Calculated properties

## β-NaFeO2-type LiGaSe₂
r2SCAN results
remark: signs depend on the cell's orientation
ionic contribution to the electro-optic coefficient r33: 0.37 pm/V
ionic contribution to the electro-optic coefficient r23: -0.09 pm/V
ionic contribution to the electro-optic coefficient r51: -0.15 pm/V
ionic contribution to the electro-optic coefficient r42: -0.07 pm/V
ionic contribution to the electro-optic coefficient r13: -0.17 pm/V

## rhombohedral YOF in R-3m, interstitial Ru
r²SCAN with HSE06 band edges results
transition level (3+/4+) above E_v: 0.32 eV
transition level (3+/4+) below E_c: 6.33 eV
triple donor level (2+/3+) above E_v: 2.02 eV
triple donor level (2+/3+) below E_c: 4.62 eV
double donor level (+/2+) above E_v: 3.95 eV
double donor level (+/2+) below E_c: 2.69 eV

## Ba4Sb2O in Pnma
r2SCAN results
density ρ: 5.01 g/cc
decomposition energy (negative if stable): 54 meV per atom
cohesive energy per atom: 4.03 eV/atom

## NaInCr₂O₈·2H₂O in C2/m
r²SCAN+SOC results
valence-band spin splitting: 0.00 meV
spin-splitting parameter α of the valence band: 0.00 eV Å
magnitude of the conduction-band spin splitting: 0.00 meV
k-linear conduction-band spin-splitting coefficient: 0.00 eV Å

## CaCd2In in Cmcm
r2SCAN results
real part of the dielectric function at 633 nm: -5.3
imaginary dielectric function ε_2(633 nm): 33

## Sr₂Ag₁₅Zn₂ in R3̄m
r2SCAN results
density of states at the Fermi level: 0.33 per eV per atom

## Na₂PmBiS₄ in P2/m
r²SCAN shifted to the HSE06 gap results
refractive index at 589 nm for light polarized nearly perpendicular to the ab plane: 2.59
principal refractive index at 589 nm (4° from a): 2.81
refractive index along the b axis at 589 nm: 2.84

## MnCoSi in P6̄2m
r²SCAN+SOC results
cobalt orbital moment m_orb for S ∥ a: 0.040 μ_B

## ZrMn₂Pd₃ in P3̄m1
r2SCAN results
G: 67 GPa
modulus of elasticity in tension: 174 GPa

## K₄Ac₃PuO₈ in R3̄m
r²SCAN+U results
average Bader charge of K: 0.81 e
average Bader charge of Ac: 2.16 e
average Bader charge of Pu: 2.03 e
average Bader charge of O: -1.47 e

## CaRu2O6 in P-31m
GW (G0W0 from r²SCAN) results
calculated minimum direct band gap: 1.68 eV
quasiparticle residue at the top of the valence band: 0.68
Z(CBM): 0.67

## Y₂Rh₅Zn₅ in Pmmm
r2SCAN results
unscreened Drude plasma frequency ħω_p: 4.24 eV
smallest principal Drude plasma energy ħω_p: 2.79 eV
energy of the lowest plasmon mode: 13.19 eV
−ε′/ε″ (633 nm): 0.49
solar absorptance of an opaque sample: 36 %
T_lum (film thickness 10 nm): 25 %

## CaLaCu₄ in Immm
r2SCAN results
3d-projected local density of states at the Fermi level per eV per calcium atom: 0.46
5d-projected local density of states at the Fermi level per eV per lanthanum atom: 1.30
4f-projected local density of states at the Fermi level per eV per lanthanum atom: 0.12
3d-projected local density of states at the Fermi level per eV per copper atom: 0.071

## CuAu-ordered CuInS2 in P-4m2, Bi substituting for Cu, 1 in 8
HSE06 results
calculated maximum bandgap in the neighbourhood of the Fermi energy: 0.744 eV
calculated gap between the highest occupied and lowest unoccupied levels: 0.744 eV
experiment: undoped CuInS2 (chalcopyrite, I-42d): band gap = 1.5 eV

## CdZn₃Se₄ in P4̄3m
r2SCAN results
lattice dilation term of the bandgap temperature coefficient at 300 K: -0.07 meV/K
zero-point lattice expansion (ZPLE) contribution to the band gap ZPR: -14 meV
thermal expansion (TE) correction to the static-lattice bandgap at 300 K: -26 meV

## K₂TiMo₃O₁₂ in R3̄m
HSE06 results
calculated band gap: 3.15 eV

## ScPt₂Si₂ in C2/m
r2SCAN results
remark: metallic, and in good metals electrons carry most of the heat
electronic thermal conductivity from the Wiedemann–Franz law at 300 K: 41 W/(m·K)
K/G: 2.58
longitudinal wave speed c_L: 5.10 km/s
transverse acoustic velocity: 2.57 km/s
mean sound speed: 2.89 km/s
T_Debye: 338 K
κ_ph,min: 0.88 W/(m·K)

## LaZnAl in Pnma
PBEsol results
near-Fermi-level density of states (DOS, window half-width ≈ 0.4 eV): 0.596 states/eV per atom

## Zr2MnZn3 in R-3m
r2SCAN results
magnitude of e²qQ/h at the Mn site: 14.1 MHz
highest pure quadrupole resonance frequency of manganese: 4.23 MHz
zinc electric field gradient (V_zz): 2.47 ×10²¹ V/m²
electric field gradient asymmetry η at the zinc nucleus: 0.93
magnitude of e²qQ/h at the Zn site: 7.29 MHz
highest pure quadrupole resonance frequency of zinc: 1.95 MHz

## Rb₃Cd₂MnCl₉ in P3̄m1
r²SCAN+SOC results
MAE per unit volume: 0.0027 MJ/m³
magnetic anisotropy energy (MAE): 0.0068 meV per magnetic atom

## InAlS₃ in Cmc2₁, holes
HSE06+SOC results
peak relaxation-time-normalized power factor at 300 K: 20 ×10¹⁰ W/(m K² s)
peak relaxation-time-normalized power factor at 600 K: 40 ×10¹⁰ W/(m K² s)
peak relaxation-time-normalized power factor at 900 K: 55 ×10¹⁰ W/(m K² s)

## Na₂HgSiS₃Se in Cm
r2SCAN results
low-frequency dielectric constant: 10.9

## HoZrPt in P6̄2m
r2SCAN results
bulk modulus: 112 GPa

## SrCuSeF in P4/nmm
AFQMC on cohesion (against r²SCAN) results
ΔE_coh (AFQMC − DFT): -0.11 eV/atom

## Mg4P6N12S in I-43m, interstitial S
r²SCAN with HSE06 band edges results
donor level (0/+) above E_v: 1.05 eV
donor ionization energy (0/+): 5.30 eV
acceptor ionization energy (-/0): 4.42 eV
acceptor level (-/0) below E_c: 1.94 eV
double acceptor level (2-/-) above E_v: 4.85 eV
double acceptor level (2-/-) below E_c: 1.50 eV

## KBa₇Sr₇Gd(O₂)₁₆ in P1
r2SCAN results
formation energy from the elements: -2.05 eV/atom

## Hf5Rh2B12 in R-3m
r2SCAN results
density ρ: 10.77 g/cc
decomposition energy (negative if stable): 78 meV per atom
cohesive energy per atom: 7.02 eV/atom
DOS at the Fermi level: 0.18 per eV per atom

## MgZnTe₂ in P4̄m2, Vac_Zn defect
r²SCAN+rVV10 with HSE06 band edges results
remark: further charges may be stable
emission linewidth at 300 K for electron capture by the -1 charge state: 0.34 eV

## defect chalcopyrite CdIn2Te4 in I-4
r²SCAN+rVV10 and r²SCAN results
remark: signs depend on the cell's orientation
piezoelectric coefficient e14: 0.15 C/m2
piezoelectric coefficient e15: 0.03 C/m2
piezoelectric coefficient e31: 0.03 C/m2
piezoelectric coefficient e36: 0.18 C/m2

## SeO2 in P42/mbc, neutral O vacancy, site 8g at 0.36 0.86 0.25, O-rich
r²SCAN+rVV10 results
unrelaxed defect formation energy: 2.38 eV
total magnetic moment change ΔM: 0.0 μ_B

## Zr₂SnC MAX phase in P6₃/mmc
BEEF-vdW results
elastic stiffness coefficient c33: 233 GPa
elastic stiffness coefficient c44: 91.2 GPa
elastic stiffness coefficient c66: 80.8 GPa

## cubic Na₃SbSe₄, under 3 GPa
LDA results
V/N: 22.3 Å3/atom
experiment: Na3SbSe4 (I-43m) at ambient pressure: volume = 26.38 Å³/atom (diffraction)